Simulation summary

Compound; Symmetry; System; Method; Remark; Result; experiment
intermetallic PdPt5Zn6; #10; -; r²SCAN; -; "stiffness coefficient c44 71.6 GPa; stiffness coefficient c55 55.7 GPa; stiffness coefficient c66 76.2 GPa; stiffness coefficient c15 -25.9 GPa; stiffness coefficient c25 25.2 GPa; stiffness coefficient c35 -15.0 GPa"; -
half-Heusler yttrium platinum bismuthide; -; -; r2SCAN+rVV10; -; "volumetric mass density 11.01 g/cm^3; formation energy ΔE_cp relative to the most competing phases -160 meV per atom; cohesive energy per atom 5.49 eV atom⁻¹; density of states at the Fermi energy 0.01 per eV per atom"; -
silver perrhenate; #110; -; PBE0; doubtful: the cell isn't fully relaxed; "elastic stiffness coefficient c33 65.88 GPa; elastic stiffness coefficient c44 6.61 GPa; ν (Hill average) 0.384; polycrystalline P-wave velocity 2.311 km/s; aggregate shear-wave velocity V_S 1.004 km/s; Θ_D (elastic) 128.1 K"; -
C13H18N2O3Sn; P-1; -; r2SCAN+rVV10 shifted to the HSE06 gap; -; "refractive index for 589 nm light polarised at an angle of 48° to the a-axis 1.65; refractive index for 589 nm light polarised at an angle of 45° to the a-axis 1.91; n (λ = 589 nm, E at 17° to c) 2.21"; -
BaCuSbSe3; #11; -; HSEsol; -; calculated bandgap 1.4 eV; -
Ti7TaN8 (titanium tantalum nitride); #225; -; r²SCAN; -; "square root of the per-axis mean-square displacement (MSD) of Ti at 298 K 0.060 Å; square root of the per-axis mean-square displacement (MSD) of Ta at 298 K 0.052 Å; square root of the per-axis mean-square displacement (MSD) of N at 298 K 0.057 Å"; -
intermetallic Y2ScPt6Pd3; #12; +0.75% (010) biaxial strain; r²SCAN; -; lowest Γ-point phonon frequency excluding acoustic modes (imaginary reported as negative) 67.67 1/cm; -
intermetallic TiTa2Rh5; #55; -; r²SCAN; -; "interband contribution to ε_2 at 0.5 eV 66; interband contribution to ε_2 at 0.75 eV 45; interband contribution to ε_2 at 1 eV 35; interband contribution to ε_2 at 1.25 eV 30; interband contribution to ε_2 at 1.5 eV 29; interband contribution to ε_2 at 2 eV 27"; -
sodium hexafluorotantalate; #132; [001]–[110] shear strain: +4.5%; r2SCANh; -; calculated bandgap 8.0 eV; -
film of orthorhombic yttrium monosilicide (010) on fcc copper (111); -; -; r2SCAN+rVV10; -; "work of separation per unit area 2.36 J/m2; shortest interfacial contact distance 2.51 Å; Φ(film) − Φ(substrate) -2.52 eV"; -
intermetallic Nb3Fe8Al; #160; -; r²SCAN; -; "Nb 4d electron count per atom (filled states) 4.3; occupied Nb 4d band center relative to the Fermi level -2.55 eV; Fe 3d electron count per atom (filled states) 6.8; occupied Fe 3d band center relative to the Fermi level -2.63 eV; Al 3p electron count per atom (filled states) 2.6; occupied Al 3p band center relative to the Fermi level -3.60 eV"; -
YTa3N6 (yttrium tantalum nitride); #11; -; HSE06 with spin–orbit coupling; -; "intrinsic thermopower along the most conductive direction at 600 K -352 μV/K; intrinsic thermopower along the most conductive direction at 900 K -318 μV/K; Seebeck coefficient S of the undoped material at 600 K along the axis of second-highest conductivity -244 μV/K; Seebeck coefficient S of the undoped material at 900 K along the axis of second-highest conductivity -254 μV/K; Seebeck coefficient α without doping (third most conductive axis, T = 600 K) 534 μV/K; Seebeck coefficient α without doping (third most conductive axis, T = 900 K) 352 μV/K"; -
Ruddlesden-Popper Sr3Fe2O7; -; -; GGA-PBEsol; -; "electronic DOS in a window of about ±0.4 eV centered on the Fermi energy 0.261 states/eV per atom; spin polarisation in the vicinity of the Fermi level -41.39 %; maximum local spin moment 2.495 μB"; ordered moment 3.58 μB (for Fe, give or take 0.11, the in-plane moment of an elliptical helix, smaller along c, at 10 K, by neutron diffraction, on a single crystal)
intermetallic Sr2Au2Sn; #127; -; r2SCAN+rVV10; -; E_f -0.7 eV atom⁻¹; -
intermetallic LaPt4Ga; #65; -; r²SCAN; -; "interband contribution to ε_2 at 0.5 eV 81; interband contribution to ε_2 at 0.75 eV 59; interband contribution to ε_2 at 1 eV 44; interband contribution to ε_2 at 1.25 eV 34; interband contribution to ε_2 at 1.5 eV 25; interband contribution to ε_2 at 2 eV 21"; -
TbDy2YN4 (terbium dysprosium yttrium nitride); #10; -; HSE06; 4f levels left out; calculated minimum direct band gap 0.89 eV; -
Zn2PdCl8 (zinc palladium chloride); #12; -; r2SCAN+rVV10 shifted to the HSE06 gap; -; "refractive index n (λ → ∞) 2.45; electronic part of the relative permittivity (ε_el) 5.98; optical constant n at 589 nm 3.63; optical anisotropy Δn in the long-wavelength limit 0.396; birefringence Δn at 589 nm 1.262; photon energy hν at the 1 per micron onset of direct absorption 2.18 eV"; -
MoNiP2 (molybdenum nickel phosphide); #194; (11-28) surface plane, spin-unpolarized; r²SCAN; -; workfunction 4.8 eV; -
K8BaSe6 (potassium barium selenide); #121; -; r2SCAN+rVV10; -; "free-carrier plasma energy without interband screening 2.27 eV; minimum unscreened plasma energy over polarizations 0.35 eV; lowest plasmon frequency 1.98 eV; width of the transparent window on the high-energy side of the plasmon 1.71 eV; absorptance averaged over the solar spectrum in the opaque limit 74 %; VLT (10 nm film) 98 %"; -
C14H15NO3; P21; -; r2SCAN+rVV10; -; calculated bandgap 4.0 eV; -
CdZn4S3Se2; #160; -; MACE-MPA-0 (machine-learned potential); -; cell volume per atom 23 Å^3/atom; -
Ag2Nb3TeS6; #38; -; r²SCAN; -; "absorption cross section per particle volume (C_abs/V) for a small sphere immersed in water, 400 to 700 nm 9.0 μm²/μm³; absorption cross section per particle volume (C_abs/V) for a small sphere immersed in water, 700 to 1350 nm 1.6 μm²/μm³"; -
Ba2ScCmO6; #225; -; r²SCAN; -; "absorption cross section per particle volume (C_abs/V) for a small sphere immersed in water, 400 to 700 nm 5.0 μm²/μm³; absorption cross section per particle volume (C_abs/V) for a small sphere immersed in water, 700 to 1350 nm 14 μm²/μm³"; -
Y3Au4; R-3; -; r²SCAN; -; E_f -0.9 eV atom⁻¹; -
dicalcium plumbide; #62; Pb monovacancy (VPb), Δμ at the growth limit of lowest defect ΔH_f; r2SCAN with HSE06 band edges; -; "E_f(q = +2, E_F = E_VBM) 0.70 eV; E_f(q = +1, E_F = E_VBM) 0.58 eV; E_f(q = 0, E_F = E_VBM) 0.79 eV; E_f(q = -2, E_F = E_VBM) 2.43 eV"; -
Ti4CO; I41md; -; r²SCAN; -; "shortest Ti–O bond length 2.06 Å; shortest Ti–C bond length 2.09 Å"; -
BaMgPtAl; R3m; -; r²SCAN; -; D(E_F) with spin-orbit interaction 0.49 per eV per atom; -
MgHgTe2 (magnesium mercury telluride); #122; -; r2SCAN with spin–orbit coupling; -; "undoped thermopower at 600 K with ∇T along a -584 μV/K; undoped thermopower at 900 K with ∇T along a -380 μV/K; undoped thermopower at 600 K with ∇T along c -553 μV/K; undoped thermopower at 900 K with ∇T along c -343 μV/K"; -
InGaS3 (indium gallium sulfide); #36; calculated at 600 K; r2SCAN+rVV10; -; "ω at 50% κ_ph accumulation (100 nm grains) 43 1/cm; ω at 90% κ_ph accumulation (100 nm grains) 117 1/cm"; -
intermetallic YMg9Ag3; #12; -; r²SCAN; -; net spin moment 0.0 μB/atom; -
BaPd2GeAs; I4/mmm; -; r²SCAN; -; "Ba 5p electron count per atom (filled states) 6.0; occupied Ba 5p band center relative to the Fermi level -13.18 eV; Pd 4d electron count per atom (filled states) 9.3; occupied Pd 4d band center relative to the Fermi level -3.08 eV; Ge 4s electron count per atom (filled states) 1.6; occupied Ge 4s band center relative to the Fermi level -8.35 eV"; -
ruthenium (0001)/O-terminated PdCoO2 (0001) interface; -; -; r2SCAN+rVV10; -; "interface separation energy 3.75 J/m2; W_adh (upper limit 2 × metal surface energy) 3.75 J/m2; contact angle 81 °; interfacial spacing d 1.99 Å"; -